Cu4TeS3 (R-3m, #166) was studied in r2SCAN+rVV10, where its ρ_calc equals 5.31 g/cc, its E_hull (compound itself excluded from the hull) equals 43 meV/atom, its cohesive energy Ec equals 3.73 eV per atom and its density of states at the Fermi energy equals 0.41 per eV per atom. Within r2SCAN+U, Ba2GdWO6 (R-3, #148) (remark: the magnetic order is undecided) is found to have a maximum atomic magnetic moment μ_max of 6.82 Bohr magnetons, a μ_0M_s of 0.46 T and a min(E_non-FM) − EFM of -1 meV per magnetic atom. Within r2SCAN+rVV10, WMoO6 (Pc) is found to have a formation energy per atom of -2.20 eV per atom. Within r2SCAN+rVV10, α-Sn (Fd-3m, #227) (at 1.5 GPa) is found to have an electronic DOS in a window of about ±0.2 eV centered on the Fermi energy of 0.019 states/eV per atom. Within PBE, 3C-AlN (-0.75% uniaxial strain along [111]) is found to have a low-frequency dielectric constant of 8.4. As measured, AlN (F-43m) has a static permittivity of 8.07 (film, from the ellipsometric dielectric function). Rb2PdPt2Te4 (Fmmm, #69) was studied in evGW0 from PBE, where its minimum direct band gap (evGW0) equals 1.20 eV. CsSnI2Cl (Pnma, #62) was studied in r2SCAN+rVV10, where its average effective mass of the heavier carrier equals 0.92 m_e. Hf2N2Te (P-3m1, #164) was studied in r2SCAN+rVV10, where its formation energy per atom equals -1.69 eV per atom.